formula	conventional cell volume (measured)
CaPd3O4 (NaxPt3O4 type, Pm-3n, Z = 2, X-ray powder diffraction)	189.8 Å³, or 11.86 Å³ per atom
Hg3Te2Br2 (cubic, I213, Z = 4)	890.3 Å³, or 31.80 Å³ per atom
Ba2Zn2Fe12O22 (Y-type, R-3m, hexagonal axes, 114 atoms per cell)	1304 Å³, or 11.44 Å³ per atom
MgFe6Ge6 (P6/mmm, Z = 1, single crystal, X-ray diffraction)	178.9 Å³, or 13.76 Å³ per atom
Ba6Co25S27 (Pm-3m, 58 atoms per cell, diffraction)	1010 Å³, or 17.41 Å³ per atom
Si3Ag3Sn2P6 (I-43m, Z = 4, diffraction)	1098 Å³, or 19.60 Å³ per atom
Ca3Cu8Sn4 (P63mc, 30 atoms per cell, X-ray diffraction)	557.3 Å³, or 18.58 Å³ per atom
Fe3Sn (DO19, P63/mmc, Z = 2)	112.6 Å³, or 14.07 Å³ per atom
Rb2MnCl6 (Fm-3m, 36 atoms per cell, diffraction)	952.2 Å³, or 26.45 Å³ per atom
VB2 (C32, P6/mmm, Z = 1, B-rich)	23.66 Å³, or 7.89 Å³ per atom
CsUVO6 (P21/c, Z = 4, diffraction)	623.3 Å³, or 17.31 Å³ per atom
PrSi2 (β, α-ThSi2 type, I41/amd, Z = 4)	234 Å³, or 19.50 Å³ per atom
MgTl (CsCl type (B2), Pm-3m, Z = 1)	48.03 Å³, or 24.02 Å³ per atom
ZrB2 (P6/mmm, 3 atoms per cell, diffraction)	30.54 Å³, or 10.18 Å³ per atom
SmRh2 (MgCu2 type, Fd-3m, 24 atoms per cell, Sm-rich)	428.7 Å³, or 17.86 Å³ per atom
NaAlGe (anti-PbFCl type, tetragonal, P4/nmm, 6 atoms per cell, XRD)	128.5 Å³, or 21.42 Å³ per atom
Ba10(MnO4)6Cl2 (apatite, P63/m, 42 atoms per cell)	735.3 Å³, or 17.51 Å³ per atom
Ti2S (Pnnm, Z = 12, diffraction)	529.8 Å³, or 14.72 Å³ per atom
CoPH5CNO3F2 (C2/c, Z = 8, 100 K, diffraction)	1106 Å³, or 9.87 Å³ per atom
Nb2SnC (211 MAX phase, hexagonal, P63/mmc, Z = 2, powder, 300 K, synchrotron XRD)	126 Å³, or 15.75 Å³ per atom
ScB2 (AlB2 type, P6/mmm, Z = 1, 298 K)	30.16 Å³, or 10.05 Å³ per atom
Cu3VS4 (sulvanite, P-43m, 8 atoms per cell, X-ray diffraction)	156.7 Å³, or 19.59 Å³ per atom
Ta3I7 (Cmce, 80 atoms per cell, diffraction)	2726 Å³, or 34.08 Å³ per atom
BaAg5 (P6/mmm, 6 atoms per cell, diffraction)	131.6 Å³, or 21.94 Å³ per atom